- Y$_5$Si$_4$ (P2$_1$/c): r²SCAN calculated VBM–CBM gap 0.00 eV
- Pt$_3$MoSb$_{12}$ (R$\bar{3}$): r2SCAN+rVV10 calculated VBM–CBM gap 0.00 eV
- PbZnTe2 (R3m), -2% biaxial strain in the (0001) plane: GW (G0W0@r2SCAN) calculated VBM–CBM gap 1.26 eV
- Au$_6$PdLi (I4/mmm): LDA (VWN) calculated VBM–CBM gap 0.00 eV
- U$_2$Rb$_3$O$_5$F$_2$ (Cmcm): HSE calculated VBM–CBM gap 2.47 eV
- BiPTe$_2$Br$_2$ (Pm): GW (G0W0@r2SCAN) calculated VBM–CBM gap 1.01 eV
- Pd3Se8 (R-3): HSE calculated VBM–CBM gap 0.00 eV
- Rb2SnH4 (P21/m): r²SCAN calculated VBM–CBM gap 2.38 eV
- WMo2O6 (P42/mnm): HSE calculated VBM–CBM gap 1.28 eV
- K6ZnP5 (Pmmn): HSE calculated VBM–CBM gap 0.00 eV
- BiLiO$_2$ (C2/c): r2SCANh calculated VBM–CBM gap 2.52 eV
- chalcopyrite copper aluminum disulfide: HSE06+D3 calculated VBM–CBM gap 3.14 eV; vs observed: band gap 3.5 eV (chalcopyrite)
- DyAlO3 (P63/mmc): HSE (remark: 4f levels left out) calculated VBM–CBM gap 5.26 eV
- D1a Ni$_4$Mo, +3% biaxial strain in the (001) plane: revTPSS calculated VBM–CBM gap 0.00 eV; vs observed: unstrained Ni4Mo (I4/m): band gap 0 eV (metallic, no gap)
- Mo$_2$AsP (Pmm2), 1 + 1 superlattice: r²SCAN calculated VBM–CBM gap 0.00 eV
- Pu$_2$In$_2$Br$_7$ (Cmmm): HSE calculated VBM–CBM gap 0.00 eV
- zinc-blende gallium nitride (F$\bar{4}$3m): G0W0 with spin-orbit coupling calculated VBM–CBM gap 3.32 eV; vs observed: band gap 3.3 eV (zincblende, 0 K, direct)
- epsilon-bismuth(III) oxide (Pccn): HSE calculated VBM–CBM gap 3.27 eV; vs observed: Bi2O3 (phase not stated): band gap 2.8 eV (n-type electrode)
- Cs$_2$GeP$_2$ (Ibam), -3.6% biaxial strain in the (100) plane, other dimensions held: GGA-PBEsol calculated VBM–CBM gap 1.02 eV
- Mg4MnS5 (C2/m): HSE calculated VBM–CBM gap 3.45 eV
- Ca2SnMg2Se5 (I4mm), on the lattice of Pb2SnMg2Se5: GGA-PBEsol calculated VBM–CBM gap 0.23 eV
- TcNa$_3$Br$_7$ (Cm): HSE calculated VBM–CBM gap 2.30 eV
- HgMg$_2$As$_2$ (I4$_1$/acd): HSE calculated VBM–CBM gap 0.74 eV
- AlScN$_2$ (P3m1), -0.75% uniaxial strain along [11-20]: WC calculated VBM–CBM gap 3.07 eV
- ThNiSi2 (Cmcm): r²SCAN calculated VBM–CBM gap 0.00 eV
- Os$_2$MnO$_8$ (P$\bar{1}$): HSE calculated VBM–CBM gap 1.11 eV
- CeHI$_2$ (R3m): rVV10+SOC calculated VBM–CBM gap 0.00 eV
- Mn$_8$MoSc$_3$ (P1): r²SCAN calculated VBM–CBM gap 0.00 eV
- CuFeSi (Cmcm), at 4 GPa: HSE calculated VBM–CBM gap 0.00 eV
- RhNi$_2$Fe (I4/mmm): r²SCAN calculated VBM–CBM gap 0.00 eV
- MnCo$_2$Te$_3$ (P2$_1$/m): HSE calculated VBM–CBM gap 0.00 eV
- Au$_2$AgSF$_2$ (Immm): HSE calculated VBM–CBM gap 0.00 eV